DFT results

Crystal; Symmetry; System; Method; Remark; Result; measured
SiN2; Pa-3; Cd substituting for Si, 6.25% Cd; HSE06; -; "calculated largest gap near EF 4.697 eV; calculated energy gap between occupied and unoccupied states 1.044 eV; M_tot per cell 2 μB; maximum spin magnetic moment on a single atom 0.262 μB"; -
Ba₃RhC₃N₃; P6₃/m; -; HSE06; -; "calculated largest gap near EF 0.985 eV; calculated energy gap between occupied and unoccupied states 0.985 eV"; -
Cs2MgCdP2; P-4m2; Ag substituting for Cd, 1 in 8; SOGGA; -; "calculated largest gap near EF 0.811 eV; calculated energy gap between occupied and unoccupied states 0.000 eV"; -
Ca2TeO5; C2/c; neutral Te-on-Ca antisite, 32-atom cell; HSEsol; -; "calculated largest gap near EF 2.272 eV; calculated energy gap between occupied and unoccupied states 2.272 eV"; -
titanium dioxide; I4/m; -; LDA; -; "calculated largest gap near EF 1.537 eV; calculated energy gap between occupied and unoccupied states 1.537 eV"; TiO2 (phase not stated): band gap 3.0 eV (298 K)
Ag₂CuPTe₄; I4̄; Zn_Cu center, 1 in every 4 substituted; r²SCAN; -; "calculated largest gap near EF 0.218 eV; calculated energy gap between occupied and unoccupied states 0.000 eV"; -
ScAgZrS₄; Imma; -; PBEsol+SOC; -; "calculated largest gap near EF 0.325 eV; calculated energy gap between occupied and unoccupied states 0.325 eV"; -
In2SnS5; P1; -; HSE06; -; "calculated largest gap near EF 2.502 eV; calculated energy gap between occupied and unoccupied states 2.502 eV"; -
Cd₂Ge₂PAs₃; C2; Si_As center (site 1 of 2), 1 in every 12 substituted; HSE06; -; "calculated largest gap near EF 0.331 eV; M_tot per cell 0.989 μB; maximum spin magnetic moment on a single atom 0.169 μB"; -
InGaTe₃; P2₁/c; -; BLYP; -; "calculated largest gap near EF 0.708 eV; calculated energy gap between occupied and unoccupied states 0.708 eV"; -
Hf2ZrTiS8; P3m1; neutral Hf vacancy (site 1 of 2), 36-atom cell; HSE06+D3(BJ); -; "calculated largest gap near EF 1.222 eV; calculated energy gap between occupied and unoccupied states 1.222 eV"; -
MgZn₆O₇; I4̄m2; -; GGA-PBEsol; -; "calculated largest gap near EF 0.864 eV; calculated energy gap between occupied and unoccupied states 0.864 eV"; -
α-germanium selenide; -; -; HSE06; -; "calculated largest gap near EF 1.344 eV; calculated energy gap between occupied and unoccupied states 1.344 eV"; band gap 1.13 eV (single crystal, room-temperature absorption)
Zn₃Se₂Te; C222; neutral Va_Se center (site 1 of 3), 24-atom simulation cell; GGA-PBEsol; -; "calculated largest gap near EF 1.350 eV; calculated energy gap between occupied and unoccupied states 1.350 eV"; -
GaAl₅Sb₆; R3; Cd_Ga center, 1 in every 4 substituted; GGA-PBEsol; -; "calculated largest gap near EF 0.727 eV; calculated energy gap between occupied and unoccupied states 0.000 eV"; -
PtN₂O₂; R3̄m; Ni_Pt center, 1 in every 7 substituted; DD-RSH-CAM; doubtful; calculated largest gap near EF 3.390 eV; -